Computed values

[DFT-HSE06] rubidium cerium cobalt sulfide RbCeCoS3 (Cmcm): calculated band gap = 1.0 eV
[DFT-HSE06] FeTi3O7 (P-1): calculated band gap = 1.7 eV
[r2SCAN+rVV10] WAsS2 (P3): calculated band gap = 0.9 eV
[vdW-DF3-opt2] RbScSe2O6 (P63mc): calculated band gap = 4.1 eV; vs measured: optical gap 4.9 eV (298 K, UV-vis diffuse reflectance)
[DFT-HSE06] LiCu6In (P-6m2): calculated band gap = 0.0 eV
[QSGW] hexagonal GaInO3 (P63/mmc), geometry optimized with r2SCAN: calculated band gap = 5.0 eV; vs measured: GaInO3 (β-Ga2O3 type, C2/m): band gap 3.3 eV (approximate)
[HSEsol] Ga4HgAs4S (R3m), (11-20) face, 4.0-Å-thick slab (remark: doubtful: the cells may differ in a second way, such as a distortion that only some of them made, so their differences needn't come from the stated change): calculated band gap = 2.2 eV
[r2SCAN+U] CaV3(P2O7)2 (P21/c): calculated band gap = 3.1 eV
[DFT (LDA)] InSbTe2 (C2/m) (remark: doubtful: the gap is so narrow that the bands may be crossed or inverted): calculated band gap = 0.1 eV
[DFT-PBEsol] C11b AlCr2, uniaxially strained by +2% along [100]: calculated band gap = 0.0 eV
[DFT-HSE06] strontium telluride (SrTe) (P4/nmm): calculated band gap = 1.7 eV; vs measured: SrTe (Fm-3m): smallest direct gap 3.6 eV (optical spectroscopy)
[DFT-HSE06] ordered NaHg0.5Cd0.5Br3 (R3): calculated band gap = 2.4 eV
[DFT-HSE06] barium holmium copper telluride BaHoCuTe3 (Cmcm) (remark: 4f levels left out): calculated band gap = 1.2 eV
[DFT-r2SCAN] Ca4O3F2 (C2/m): calculated band gap = 4.7 eV
[r2SCAN+rVV10] indium aluminum nitride InAl2N3 (Cmc21): calculated band gap = 2.7 eV
[DFT-r2SCAN] intermetallic Sr2CuZn2 (C2/m): calculated band gap = 0.0 eV